Calculated properties

Crystal  Symmetry  Case  Functional  Remark  Result  observed
TlPbBr3  Cmcm  -  r²SCAN, of the electrons alone  -  Δn 0.115; n 2.225  -
NbO2I  P2_1/m  -  r²SCAN+rVV10  -  heat of formation -2.23 eV atom⁻¹  -
NaCl-type potassium bromide  -  -  GW (G0W0@PBE)  -  calculated direct band gap 7.090 eV  band gap 7.4 eV
Cs6Pd5Se12  P-1  -  r²SCAN+rVV10  -  crystal density 5.09 g cm⁻³; energy above the lowest-energy combination of other phases 57 meV/atom; cohesive energy (E_coh) 3.38 eV atom⁻¹  -
TlBi2  P6/mmm  -  r²SCAN, for the best-conducting or the mean polarisation  -  ħω_p of the lowest plasmon (most conductive polarisation or polarisation average) 11.59 eV  -
zinc-blende cadmium telluride  -  -  SCAN  -  hole effective mass (harmonic mean over directions) 0.181 m0  hole mass 0.66 m_e (zincblende)
LiSrAs  Pnma  -  HSE06+D3  -  calculated smallest valence-to-conduction band separation at the same k-point 1.58 eV; crystal density 4.38 g cm⁻³; energy above the lowest-energy combination of other phases -87 meV/atom  -
alpha-molybdenum ditelluride  -  free-standing 2D crystal, 1-layer  rev-vdW-DF2  -  cleaving energy 0.37 J/m^2  -
NbWS4  Pm  free-standing 2D crystal, 2-layer-thick film  PBE+D3(BJ)  -  cleaving energy 0.61 J/m^2  -
In3PS2  P3m1  -  r²SCAN+rVV10  -  m_e* 0.14 m0  -
Na2PdP2O7  P-1  nonmagnetic calculation  r²SCAN+rVV10  -  average volume per atom 13.6 A^3/atom  Na2PdP2O7 (C2/c): volume 12.96 Å³/atom (diffraction)
Y3ScNi4Bi4  P-43m  -  PET-OMAD-S (machine-learned potential)  -  speed of sound (shear waves, polycrystal) 2.425 km s⁻¹; Debye temperature from elastic constants 289.2 K  -
Nb2Fe2SnTe  I-42d  -  r²SCAN+rVV10  -  average volume per atom 17.2 A^3/atom  -
InCrSe2  Fd-3m  -  r2SCAN  -  crystal density 6.09 g cm⁻³; energy above the lowest-energy combination of other phases 111 meV/atom; cohesive energy (E_coh) 3.33 eV atom⁻¹; electronic density of states at the Fermi level N(E_F) 0.38 per eV per atom  -
hexagonal close-packed magnesium  -  2 GPa  MEAM (force field)  -  lowest zone-centre optic mode frequency (negative when imaginary) 145.2 1/cm  -
K2PdPt2Se4  Fmmm  -  r2SCAN  -  average volume per atom 26.6 A^3/atom  -
TaTiW2  P4/mmm  -  MACE-MPA-0 (machine-learned potential)  -  compression modulus 204 GPa  -
Li2PtSn  F-43m  -  the RPA on formation and cohesion (on PBEsol's orbitals)  from white Sn  ΔE_f^RPA -0.67 eV atom⁻¹  -
CuTi4N3  P6_3/mmc  -  r2SCAN  -  crystal density 5.63 g cm⁻³; energy above the lowest-energy combination of other phases 78 meV/atom; cohesive energy (E_coh) 6.10 eV atom⁻¹; electronic density of states at the Fermi level N(E_F) 0.39 per eV per atom  -
ordered AlSe0.5S0.5  P-3m1  using the Ga2SeS cell parameters  PBE+D3(BJ)  -  ε(0) 8.4  -
Na8Ga26N25  P3m1  wavelength: 1064, thickness: 10  r2SCAN  -  lowest principal plasma energy 0.00 eV; ω_p,mid/ω_p,max (principal values) 1; optical transmission window width above the lowest-energy plasmon 1.01 eV; 1064 nm reflectivity 60 %; plasmonic quality factor −ε_1/ε_2 at 1064 nm 0.35; L* colour parameter 28  -
Ta3Mn3SiB2  P-62m  -  r2SCAN  -  compression modulus 284 GPa  -
Be10Al2C5N2  R3m  -  r2SCAN  -  heat of formation -0.54 eV atom⁻¹  -
ordered GaP0.25As0.75  P-43m  -  PET-OMAD-S (machine-learned potential)  without LO-TO splitting  ω_max(Γ) 332 1/cm  -